We ran SevenNet-l3i5 (machine-learned potential) on the rhenium phosphide Re3P (I-4) and found that its C44 is 13.58 GPa, its VRH Poisson's ratio is 0.446, its isotropic aggregate VP is 4.170 km s⁻¹, its transverse acoustic velocity vT in polycrystalline form is 1.300 km s⁻¹ and its elastic-constant Debye temperature TD is 182.5 K. We ran Stillinger-Weber (force field) on ordered Cd0.125Hg0.375Zn0.5Se (P3m1) (using the CdHg3Zn4S8 cell parameters) and found that its C44 is 29.97 GPa, its VRH Poisson's ratio is 0.370, its isotropic aggregate VP is 4.093 km s⁻¹, its transverse acoustic velocity vT in polycrystalline form is 1.859 km s⁻¹ and its elastic-constant Debye temperature TD is 221.8 K. We ran PET-MAD-S 1.6 (machine-learned potential) on the scandium phosphide Sc2P (P4/nmm) and found that its C44 is 71.02 GPa, its VRH Poisson's ratio is 0.222, its isotropic aggregate VP is 7.170 km s⁻¹, its transverse acoustic velocity vT in polycrystalline form is 4.286 km s⁻¹ and its elastic-constant Debye temperature TD is 535.7 K. When Mg3Cu4Al intermetallic (I4/mmm) is calculated with PET-OMat-S (machine-learned potential), the C44 is 67.76 GPa, the VRH Poisson's ratio is 0.275, the isotropic aggregate VP is 5.215 km s⁻¹, the transverse acoustic velocity vT in polycrystalline form is 2.905 km s⁻¹ and the elastic-constant Debye temperature TD is 392.2 K. We ran SG4 on L21 SnFe2Ti and found that its C44 is 120.8 GPa, its VRH Poisson's ratio is 0.257, its isotropic aggregate VP is 6.476 km s⁻¹, its transverse acoustic velocity vT in polycrystalline form is 3.703 km s⁻¹ and its elastic-constant Debye temperature TD is 517.4 K. We ran PET-OMat-S (machine-learned potential) on the gadolinium silver germanide GdAgGe (P63/mmc) and found that its C44 is 44.93 GPa, its VRH Poisson's ratio is 0.252, its isotropic aggregate VP is 3.927 km s⁻¹, its transverse acoustic velocity vT in polycrystalline form is 2.262 km s⁻¹ and its elastic-constant Debye temperature TD is 266.6 K. We ran SevenNet-l3i5+D3(BJ) (machine-learned potential) on the rubidium scandium zinc chloride RbScZnCl6 (P312) and found that its C44 is 8.70 GPa, its largest normal-mode wavenumber at the simulation cell's Brillouin-zone center is 310.1 cm⁻¹, its VRH Poisson's ratio is 0.335, its isotropic aggregate VP is 3.347 km s⁻¹, its transverse acoustic velocity vT in polycrystalline form is 1.666 km s⁻¹ and its elastic-constant Debye temperature TD is 182.2 K. We ran PET-MAD-S 1.6 (machine-learned potential) on cristobalite-like germanium diselenide (I-42d) and found that its C44 is 23.22 GPa, its VRH Poisson's ratio is 0.225, its isotropic aggregate VP is 2.978 km s⁻¹, its transverse acoustic velocity vT in polycrystalline form is 1.773 km s⁻¹ and its elastic-constant Debye temperature TD is 192.3 K. When the indium nickel antimonide InNiSb (F-43m) is calculated with LDA, the C44 is 34.30 GPa, the VRH Poisson's ratio is 0.333, the isotropic aggregate VP is 4.343 km s⁻¹, the transverse acoustic velocity vT in polycrystalline form is 2.175 km s⁻¹ and the elastic-constant Debye temperature TD is 270.1 K. When ZrSn2Ga intermetallic (I4/mmm) is calculated with PBEsol, the C44 is 18.08 GPa. When ZnCo3Al2 intermetallic (P4/mmm) is calculated with PET-OMat-S (machine-learned potential), the C44 is 134.5 GPa, the VRH Poisson's ratio is 0.248, the isotropic aggregate VP is 6.616 km s⁻¹, the transverse acoustic velocity vT in polycrystalline form is 3.828 km s⁻¹ and the elastic-constant Debye temperature TD is 557.7 K. When Cu (Fm-3m) is measured, the C44 is 75.7 GPa (single crystal, 298 K), the Poisson's ratio is 0.343 (rolled), the longitudinal speed of sound is 4.86 km/s (298 K, isotropic average from elastic moduli), the transverse speed of sound is 2.325 km/s (polycrystal, 295 K) and the Debye temperature is 315 K (3-layer polytype, calorimetric, fitted where Cm = half of 3R). We ran vdW-DF-cx on Cu (copper) (Fm-3m) and found that its C44 is 104.6 GPa, its VRH Poisson's ratio is 0.330, its isotropic aggregate VP is 5.334 km s⁻¹, its transverse acoustic velocity vT in polycrystalline form is 2.685 km s⁻¹ and its elastic-constant Debye temperature TD is 397.4 K.